Calculated properties

At the HSE06 hybrid DFT level, Sr$_2$LaCu$_2$GaO$_7$ (#46) shows an electronic permittivity of 4.22, a refractive index of 2.05, a birefringence of 0.150, a reflectance below the gap of 0.119 and an electronic polarisability of 21.7 Å³ per formula unit.
According to r2SCAN meta-GGA, Cs$_2$RbCaF$_5$ (#71) has a volume of 22.4 Å³/atom.
According to AM05, rock-salt YbAs has a lattice constant a of 5.702 Å. Experiment gives it a = 5.698 Å (NaCl type).
According to PET-OMAD-S (machine-learned potential), HgCu (#187) (remark: without LO-TO splitting) has a highest zone-center phonon frequency of 192 cm-1.
At the r²SCAN+rVV10 with HSE06 band edges level, Ni(001)/YVO$_4$(100) shows an electron barrier of 0.46 eV.
According to r²SCAN+rVV10, TlHgNpBr$_6$ (#149) has an energy above hull of 132 meV/atom, a cohesive energy of 3.02 eV/atom, a density of 6.05 g/cm³ and a formation energy with spin-orbit coupling of -1.096 eV/atom.
At the r²SCAN+rVV10 level, Ca4As2Se (Fd-3m) (at 600 K) shows a median free path (heat carriers) of 23 nm, a median speed (heat carriers) of 2.0 km/s and a median lifetime (heat carriers) of 10 ps.
At the r2SCAN meta-GGA level, perovskite-type PrRh3B shows a states at the Fermi level per eV per atom of its element (Pr 5d) of 0.079, a states at the Fermi level per eV per atom of its element (Rh 4d) of 0.83 and a states at the Fermi level per eV per atom of its element (B 2p) of 0.031.
According to r²SCAN+rVV10, InGaO$_3$(0001) [P6$_3$/mmc] on BN(0001) [P6$_3$/mmc] has a work of separation of 0.214 J/m², a shortest distance across of 2.84 Å and an interface dipole of -1.36 eV.
According to r2SCAN meta-GGA, Ni$_4$Au$_2$Si$_7$ (#12) has a shear modulus of 72.9 GPa, a Young's modulus of 191 GPa, a Poisson ratio of 0.31, a density of 7.65 g/cm³, a hydrostatic bulk modulus of 166 GPa and a universal anisotropy index of 0.81.
According to DFT (PBEsol), Cd2SnSe3S (Cm) (+1.2% uniaxial strain along [001]) has a volume of 28.1 Å³/atom.
According to r²SCAN+U+rVV10, FeTe$_3$O$_7$Cl (#14) has a field gradient Vzz (Fe) of -3.21 ×10²¹ V/m², a field gradient's asymmetry (Fe) of 0.67, a field gradient Vzz (Cl) of 2.11 ×10²¹ V/m², a field gradient's asymmetry (Cl) of 0.86, a quadrupole coupling size (Cl) of 4.17 MHz and a highest NQR line (Cl) of 2.33 MHz.
According to r2SCAN meta-GGA, the $\mathrm{Vac_{Ag}}^{×}$ defect in SrAg$_4$Sb$_2$ (#166) (Wyckoff 6c, x = 0, y = 0, z = 0.14, silver-rich) has a unrelaxed formation energy of 0.21 eV and a change of net moment of 0.0 μB.
At the HSE06 hybrid DFT level, a (101)-oriented SrTiO$_3$ surface (#74) (terminated by Sr$_2$O$_2$ over O, from the bulk band edges) shows a surface ionization energy of 4.45 eV. In experiments on SrTiO3 (cubic perovskite, Pm-3m), the surface ionisation energy is 7.5 eV ((001) face, photoelectron spectroscopy).
According to r²SCAN with HSE06 band edges, La vacancy in LaPS (Pnma) (site 4c at 0.48 0.25 0.85) (remark: further charges may be stable) has a unpaired electrons (charge -1) of 0.00 and a unpaired electrons (charge -2) of 1.
At the PET-OMAD-S (machine-learned potential) level, In$_2$Au$_3$Sb$_5$ (#160) shows a shear modulus (Hill average) of 5.60 GPa, a Young's modulus (Hill average) of 16.25 GPa, an elastic constant C11 of 70.80 GPa, an elastic constant C12 of 53.47 GPa, an elastic constant C13 of 44.94 GPa and an elastic constant C33 of 63.01 GPa.
According to r2SCAN meta-GGA, ScCoSi (P4/nmm) (elements: metals) has an energy of the cheapest swap of two unlike atoms of 2.78 eV.
According to HSE06 hybrid DFT, half-Heusler NbIrGe (F-43m) has a lowest optical phonon at the zone centre (negative if imaginary) of 207.3 cm⁻¹.
According to r²SCAN+rVV10, Ti(10$\bar{1}$1) [P6$_3$/mmc] on Bi$_2$TeO$_5$(100) [Aem2] has a shortest distance across of 1.91 Å and an interface dipole of 1.08 eV.
According to r2SCAN meta-GGA, a (103)-oriented LaMnIrSi$_2$ surface (#119) (terminated by Ir over Si and, on the other side, terminated by Mn over Si) has a mean surface energy of 1.45 J/m² and a mean tensile surface stress averaged over directions of 0.4 N/m.
According to r2SCAN meta-GGA, MgTi$_2$O$_4$ (#63) has a volume of 9.8 Å³/atom.
According to HSE06 hybrid DFT, ordered LiMg$_{0.5}$Hg$_{0.5}$F$_4$ (#65) has a sizes of the largest moments within atomic spheres (Hg) of 0.57 μB and a sizes of the largest moments within atomic spheres (F) of 0.23 μB.
According to r2SCAN meta-GGA, Ba6Ag2P (P21/c) has a cohesive energy of 2.79 eV/atom and a density of 4.13 g/cm³.
At the r²SCAN+rVV10 with HSE06 band edges level, Ag on Cd's site in CdS (P63mc) (site 2b at 1/3 2/3 0.83, in the growth that favours it most) (remark: further charges may be stable) shows a formation energy with Fermi level in mid gap of 0.70 eV.
At the r2SCAN meta-GGA level, ordered SrIn$_{0.8}$Al$_{0.2}$ (#123) shows a states at the Fermi level of 0.51 per eV per atom.
According to r2SCAN meta-GGA, Ti2InB2 (P-6m2) has a density of 5.98 g/cm³, an energy above competing phases of -24 meV/atom, a cohesive energy of 5.63 eV/atom and a states at Fermi level of 0.27 per eV per atom.
According to r2SCAN meta-GGA, Sc$_4$PdAg (#216) has a field gradient Vzz (Pd) of 9.27 ×10²¹ V/m², a field gradient's asymmetry (Pd) of 0.00, a quadrupole coupling size (Pd) of 148 MHz, a highest NQR line (Pd) of 44.4 MHz, a field gradient Vzz (Ag) of -0.75 ×10²¹ V/m² and a field gradient's asymmetry (Ag) of 0.00.
According to r2SCAN meta-GGA, Ge(SeO$_3$)$_2$ (#14) has a bulk over shear modulus of 1.51, a longitudinal sound speed of 4.42 km/s, a transverse sound speed of 2.62 km/s, a mean sound speed of 2.90 km/s, a Debye temperature of 357 K and a minimum lattice thermal conductivity of 0.92 W/(m K).
At the G₀W₀@r²SCAN level, MgCO3 (Pnma) (atoms: as cut) shows a computed band gap by G0W0 of 8.61 eV.
According to HSE06+BSE, CBrN (#129) (P = 1 GPa) has a binding energy of the lowest direct exciton of 2.389 eV, an energy of the lowest bright exciton of 4.442 eV and a refractive index at 589 nm with excitons of 1.820.
At the r²SCAN+rVV10 level, Rb$_2$NiCrSe$_4$ (#70) shows a volume of 28.5 Å³/atom.
At the r²SCAN with HSE06 band edges level, O vacancy in Ca2MgWO6 (P21/c) (site 4e at 0.26 0.72 0.45) (remark: further charges may be stable) shows an emission width at 300 K (hole capture at charge +1) of 0.70 eV.